Computed values

According to r2SCAN+rVV10, NpMnNa2Te4 (space group P2/m) has a states at Fermi level with spin-orbit coupling of 0.34 per eV per atom.
At the r2SCAN meta-GGA level, CuPt4CoFe2 (space group P4mm) shows an elastic constant (C11) of 390 GPa, an elastic constant (C12) of 99.4 GPa, an elastic constant (C13) of 177 GPa, an elastic constant (C33) of 294 GPa, an elastic constant (C44) of 106 GPa and an elastic constant (C66) of 51.2 GPa.
According to r2SCAN meta-GGA, Ga4RhSr (space group Pmma) has a unscreened plasma energy of free electrons of 4.01 eV, a least unscreened plasma energy over polarisations of 3.31 eV, a lowest plasmon of 13.80 eV, a sunlight absorbed by an opaque piece of 42 %, a daylight through a 10 nm film of 17 % and a width of hyperbolic range of 0.00 eV.
According to HSE06 hybrid DFT, PtCu2Er2Ba3O10(100) (space group C2/m) (outermost layer ErO2, subsurface O, from the bulk band edges) (remark: 4f levels left out) has a surface ionization energy of 4.5 eV.
According to r2SCAN+rVV10, CuSb6O16S2 (space group P-1) has a gap slope with pressure of -16.0 meV/GPa, a calculated gap slope with log volume of 0.69 eV, a calculated least direct gap slope with log volume of 0.37 eV and a hydrostatic bulk modulus of 43.4 GPa.
According to r2SCAN shifted to the HSE06 gap, Li7N2Br (space group Cmmm) has a refractive index at long wavelengths of 2.02, an electronic permittivity of 4.10, a refractive index at 589 nm of 2.15, a birefringence at long wavelengths of 0.033, a birefringence at 589 nm of 0.029 and a Abbe number of 10.
According to r2SCAN+rVV10, AuPd2Te4 (space group C2/m) has a resistivity times mean free path along worst axis of 18.9 ×10⁻¹⁶ Ω m².
According to AM05, AgCoLaSi2 (space group F222) has a net moment of 0.2 μB per atom.
According to HISS, BaHgSe2 (space group Pmc21) (on the r2SCAN+rVV10 structure) has a calculated least direct gap of 1.89 eV. As measured, BaHgSe2 (Pmc21) has a band gap of 1.56 eV (optical diffuse reflectance spectroscopy).
At the GGA-PBEsol level, stannite Cu2HgSiTe4 (space group I-42m) shows a lowest optical phonon at the zone centre (negative if imaginary) of 35.84 cm⁻¹.
According to HSE06 + SOC, mobile holes (h⁺) in AgGeSiP3 (space group Cm) has a Seebeck coefficient at 600 K (doping 1e+18 per cm³) of -25 μV/K, a Seebeck coefficient at 600 K (doping 1e+19 per cm³) of 294 μV/K, a Seebeck coefficient at 600 K (doping 1e+20 per cm³) of 184 μV/K and a Seebeck coefficient at 600 K (doping 1e+21 per cm³) of 47 μV/K.
According to r2SCAN meta-GGA, PbGeP2O8 (space group C2/m) has a field gradient Vzz (Pb) of -16.8 ×10²¹ V/m², a field gradient's asymmetry (Pb) of 0.21, a field gradient Vzz (Ge) of -3.55 ×10²¹ V/m², a field gradient's asymmetry (Ge) of 0.41, a quadrupole coupling size (Ge) of 16.8 MHz and a highest NQR line (Ge) of 2.77 MHz.